[experimental] K3Na2SnAs3 (Cmce, 72 atoms per cell, diffraction): unit cell volume = 2140 Å³